Calculated properties

Gd3RhAl3Ge2 [P-62m] by DFT (r2SCAN) => field gradient Vzz (Gd) 4.30 ×10²¹ V/m², field gradient's asymmetry (Gd) 0.09, quadrupole coupling size (Gd) 132 MHz, highest NQR line (Gd) 66.0 MHz, field gradient Vzz (Rh) 2.20 ×10²¹ V/m², field gradient's asymmetry (Rh) 0.00
Sc3Rh2IrSn3 [P-62m] by DFT (r2SCAN) => permittivity at 633 nm (ε1) 17, permittivity at 633 nm (ε2) 23
Ag1 Cu3 O2 [R$\bar{3}$m, #166], $\mathrm{Zn_{Cu}}$ center by r2SCAN with HSE06 band edges (remark: further charges may be stable) => zero phonon line (hole capture at charge 0) 1.34 eV, relaxation energy (hole capture at charge 0) 0.12 eV, mean phonon energy (hole capture at charge 0) 41 meV, classical barrier to nonradiative capture (hole capture at charge 0) 3.18 eV, emission peak if radiative (hole capture at charge 0) 1.22 eV, emission width at 300 K (hole capture at charge 0) 0.20 eV
amorphous Ge$_{0.38}$As$_{0.21}$Se$_{0.41}$ by r2SCAN+rVV10 (remark: a learned potential made the glass; this method failed its lab check; its conductivities tend to be low) => Allen-Feldman thermal conductivity (100 K) 0.167 W/(m K), Allen-Feldman thermal conductivity (150 K) 0.179 W/(m K), Allen-Feldman thermal conductivity (200 K) 0.184 W/(m K), Allen-Feldman thermal conductivity (250 K) 0.186 W/(m K), Allen-Feldman thermal conductivity (400 K) 0.189 W/(m K), Allen-Feldman thermal conductivity (500 K) 0.190 W/(m K)
CoAl$_{2}$O$_{4}$(100) (Fd$\bar{3}$m)/CuCrO$_{2}$(1$\bar{1}$02) (R$\bar{3}$m) stack by r2SCAN+rVV10 with HSE06 band edges => valence offset (film less substrate) -0.24 eV, conduction offset (film less substrate) 1.59 eV
Bi1 Cr2 O8 Sb1 [Cmmm, #65] by r2SCAN+U => field gradient Vzz (Bi) 29.9 ×10²¹ V/m², field gradient's asymmetry (Bi) 0.89, quadrupole coupling size (Bi) 305 MHz, highest NQR line (Bi) 47.4 MHz, field gradient Vzz (Cr) 1.86 ×10²¹ V/m², field gradient's asymmetry (Cr) 0.06
2D heterostructure MoSe$_{2}$/Bi$_{2}$Te$_{3}$ by r2SCAN+rVV10 => binding energy 15.19 meV/Å², spacing 3.57 Å
(1 0 0) cubic Laves phase YCo$_{2}$ surface, top layer half a plane of Co, then Y by DFT (r2SCAN) => moment within spheres of topmost atoms (Co) 1.78 μB, moment within spheres of topmost atoms (Y) 0.30 μB
Hg2 Pt1 [P4/mmm, #123] by HSEsol => lattice constant a 4.697 Å, lattice constant c 2.930 Å [experiment: a = 4.687, c = 2.913 Å (diffraction)]
amorphous Ge27As12Se61 by DFT (r2SCAN) (remark: a learned potential made the glass) => static dielectric constant 10.468
NbMoB3 [Cmcm] by DFT (r2SCAN) => states at the Fermi level per eV per atom of its element (Nb 4d) 0.48, states at the Fermi level per eV per atom of its element (Mo 4d) 0.86, states at the Fermi level per eV per atom of its element (B 2p) 0.075
Pnma YF3(010) on C2/m BaBiO3(010) by r2SCAN+rVV10 with HSE06 band edges => valence offset (film less substrate) -4.46 eV, conduction offset (film less substrate) 5.26 eV
MoRhP2 [P63/mmc] by DFT (r2SCAN) => plasma frequency 4.36 eV, rms Fermi velocity 5.00 ×10⁵ m/s, resistivity times mean free path 13.6 ×10⁻¹⁶ Ω m², lowest plasma frequency 4.11 eV, highest plasma frequency 4.82 eV, resistivity times mean free path along best axis 13.6 ×10⁻¹⁶ Ω m²
F6 Na2 Rb1 Tm1 [R3, #146], $\mathrm{V_{F}}$ center, site multiplicity 9, Wyckoff letter b, coordinates 0.01, 0.34, 0.13 by r2SCAN with HSE06 band edges => zero phonon line (hole capture at charge 0) 7.06 eV, relaxation energy (hole capture at charge 0) 1.58 eV, mean phonon energy (hole capture at charge 0) 34 meV, lower bound on the Huang Rhys factor (hole capture at charge 0) 46.7, classical barrier to nonradiative capture (hole capture at charge 0) 4.73 eV, emission peak if radiative (hole capture at charge 0) 5.48 eV
Ba1 Ga2 Ir2 [I4/mmm, #139] by DFT (r2SCAN) => theoretical band gap with spin-orbit coupling 0.00 eV
In6 Pd1 Sr1 [P4/mmm, #123] by DFT (r2SCAN) => bulk modulus 54 GPa
Hg1 Te3 Zn2 [Imm2, #44] by DFT (LDA) => hole mass (harmonic mean over directions) 0.116 m_e, shear modulus (Hill average) 21.81 GPa, Young's modulus (Hill average) 57.42 GPa, Poisson's ratio (Hill average) 0.316, longitudinal speed of sound in a polycrystal 3.469 km/s
Pt(110) (Fm$\bar{3}$m)/KNbO$_{3}$(010) (Amm2) by r2SCAN+rVV10 => shortest distance across 1.99 Å, interface dipole 0.921 eV
La10 Sb3 Si3 [P$\bar{6}$2m, #189], 121Sb Mössbauer spectrum by DFT (r2SCAN) => isomer shift against InSb (Sb) 1.27 mm/s, quadrupole coupling (Sb) -2.93 mm/s, field gradient Vzz (Sb) 6.69 ×10²¹ V/m², field gradient's asymmetry (Sb) 0.30
Cu1 S4 Sr1 Ta1 [P2$_{1}$/m, #11] by r2SCAN+rVV10 => formation energy -1.26 eV per atom
La2C2P4ClF [Pm] by DFT-PBEsol => lowest optical phonon at the zone centre (negative if imaginary) 54.00 cm⁻¹
Cu1 Ni1 Pd1 Ta1 [Pmm2, #25], (2+2) SL by PET-OMat-S (machine-learned potential) => bulk modulus 195 GPa
Ni2RuIrAl4 [R-3m] by DFT (r2SCAN) => log moment slope with log volume 5.87, hydrostatic bulk modulus 200 GPa
I3 O9 Tl2 [P$\bar{1}$, #2], $\mathrm{N_{O}}$ center, 2i site, fractional coordinates 0.47, 0.62, 0.81, in equilibrium with the competing phases the host would decompose into by r2SCAN with HSE06 band edges (remark: further charges may be stable) => formation energy with Fermi level in mid gap 4.95 eV